Calculated properties

[HSE06] PbLuO₂F (P2₁/c, monoclinic): computed band gap = 3.9 eV
[HSE06] BiSc₂Se₃Br₃ (P2₁/m, monoclinic): computed band gap = 2.5 eV
[HSE06+D3] α-ZrNCl (Pmmn, orthorhombic): computed band gap = 2.9 eV [experiment: ZrNCl (R-3m): band gap = 2.5 eV]
[vdW-DF-C09] Zn₂GaAl₃O₈ (Cm, monoclinic), under uniaxial strain of -2% in the [001] direction: computed band gap = 2.2 eV
[PBEsol] SnPb₃Se₄ (Pm-3m, cubic): computed band gap = 0.0 eV
[HSE06] K₅AuO₂I₂ (I4/mmm, tetragonal): computed band gap = 2.7 eV
[PBEsol0] GaBP₂ (P-4m2, tetragonal), P = 3 GPa: computed band gap = 1.6 eV
[HSE06@PBE] rock salt SrS, (111) plane strained biaxially by +3%: computed band gap = 3.4 eV [experiment: unstrained SrS (Fm-3m): band gap = 4.1 eV (298 K)]
[r2SCAN] CuCl (F-43m, cubic), spin-paired calculation: computed band gap = 0.3 eV [experiment: CuCl (γ): band gap = 3.4 eV (direct)]
[HSE06] GaAl(BO₃)₂ (R32, rhombohedral): computed band gap = 6.7 eV
[HSE06] Li₂ZnSnO₄ (I-4, tetragonal): computed band gap = 3.6 eV
[HSE06] ZnIn2Se4 (I-4): computed band gap = 2.0 eV [experiment: band gap = 1.82 eV (defect chalcopyrite, 298 K)]
[LDA] periclase (MgO), +3% [110]/[001] shear strain: computed band gap = 4.5 eV [experiment: unstrained MgO (rocksalt, Fm-3m): band gap = 7.77 eV (300 K)]
[LAK] Mg₄AgAu₃Sb₄ (P-43m, cubic): computed band gap = 0.0 eV
[LDA] AuCuSn2 (P-3m1), +3% biaxial strain in the (10-10) plane: computed band gap = 0.0 eV
[r²SCANh] SrInSiH (P3m1, trigonal): computed band gap = 1.1 eV
[HSE06] SrCuSb (P6₃/mmc, hexagonal): computed band gap = 0.5 eV
[HSE06] K₂PtBr₄ (P4/mmm, tetragonal): computed band gap = 2.8 eV
[HSE06] Li₃BeO(PO₄) (Pna2₁, orthorhombic): computed band gap = 7.5 eV
[HSE06] Cs₂LiTl₂Cl₅ (I-4m2, tetragonal): computed band gap = 4.7 eV
[rev-vdW-DF2] BaSrHf₂O₆ (P4/mmm, tetragonal): computed band gap = 3.7 eV
[an optimally tuned hybrid with spin-orbit coupling] Li₂YScO₄ (P2/c, monoclinic): computed band gap = 7.0 eV
[HSE06] CuAlSi₂N₄ (I-4, tetragonal): computed band gap = 3.5 eV
[HSE06] Sr₃AsCl₃ (Pm-3m, cubic): computed band gap = 2.4 eV